{"formula": "lanthanum fluoride", "sg": "P63/mmc", "xc": "vdW-DF3-opt2", "computed band gap [eV]": 6.17, "expt.": "LaF3 (P-3c1): band gap = 9.7 eV"}
{"formula": "LaPd3Ga9", "sg": "C2/m", "xc": "r2SCAN", "computed band gap [eV]": 0.00}
{"formula": "Nb2CoZn", "sg": "P4/mmm", "xc": "HSE06", "computed band gap [eV]": 0.00}
{"formula": "LaBS3", "sg": "P21/m", "case": "(1 0 0) surface, 5.0 Å film", "xc": "HSE06", "computed band gap [eV]": 2.78, "expt.": "bulk LaBS3 (Pna21): band gap = 3.18 eV"}
{"formula": "CaPt2SnSi", "sg": "P4/nmm", "xc": "HSE06", "computed band gap [eV]": 0.00}
{"formula": "Nb5Co4Ru2Pt", "sg": "Imm2", "xc": "PBEsol", "computed band gap [eV]": 0.00}
{"formula": "Sc3Hf2ZrN6", "sg": "C2/m", "xc": "r2SCAN", "computed band gap [eV]": 0.00}
{"formula": "NiRh2B2", "sg": "C2/c", "xc": "r2SCAN", "computed band gap [eV]": 0.00}
{"formula": "La3AsTe3", "sg": "P213", "xc": "PBEsol", "computed band gap [eV]": 0.70}
{"formula": "Tl3P11", "sg": "Cm", "xc": "HSE06", "computed band gap [eV]": 0.84}
{"formula": "Ca2LuSnN", "sg": "P4/mmm", "xc": "HSE06", "computed band gap [eV]": 0.00}
{"formula": "Ba3Mo2O9", "sg": "R-3m", "xc": "G0W0 with spin-orbit coupling", "computed band gap [eV]": 3.62}